Simulation summary

| compound | space group | system | theory | result | experimental value |
|---|---|---|---|---|---|
| Ca2InSbO6 | P21/c, monoclinic | - | hybrid DFT (HSE06) | calculated band gap 4.10 eV | band gap 4.5 eV (powder, diffuse reflectance) |
| BiRhTe | Pmn21 | - | DFT (r2SCAN) | electrons per atom (filled shells, Bi 6s) 1.8; band centre from the Fermi level (filled shells, Bi 6s) -11.24 eV; electrons per atom (filled shells, Bi 6p) 3.0; band centre from the Fermi level (filled shells, Bi 6p) -3.22 eV; electrons per atom (filled shells, Rh 4d) 8.4; band centre from the Fermi level (filled shells, Rh 4d) -2.81 eV | - |
| C7H9N | P43, tetragonal | - | r²SCAN+rVV10 | energy above hull 129 meV/atom; cohesive energy 4.76 eV/atom; density 1.25 g/cm³ | - |
| NpPuBr5 | P21/m, monoclinic | - | r²SCAN+rVV10 | electrons per atom (filled shells, Br 4p) 5.2; band centre from the valence band top (filled shells, Br 4p) -4.46 eV | - |
| InAl4As4Sb | I-4m2, tetragonal | same cell size and shape as GaAl4As4Sb | SCAN | calculated smallest direct gap 1.298 eV | - |
| CaGa2S2Se2 | Cccm | - | hybrid DFT (HSE06) | lowest optical phonon at the zone centre (negative if imaginary) 52.16 cm⁻¹ | - |
| K3RbAg2Sb2 | Pm, monoclinic | - | DFT (PBEsol) | lattice constant a 6.580 Å; lattice constant b 6.235 Å; lattice constant c 6.825 Å; density 4.046 g/cm³; mean distance to the nearest neighbour 3.133 Å; β of the conventional cell 104.0 ° | - |
| VPd2Au6 | C2/m, monoclinic | - | DFT (r2SCAN) | bulk modulus 155 GPa | - |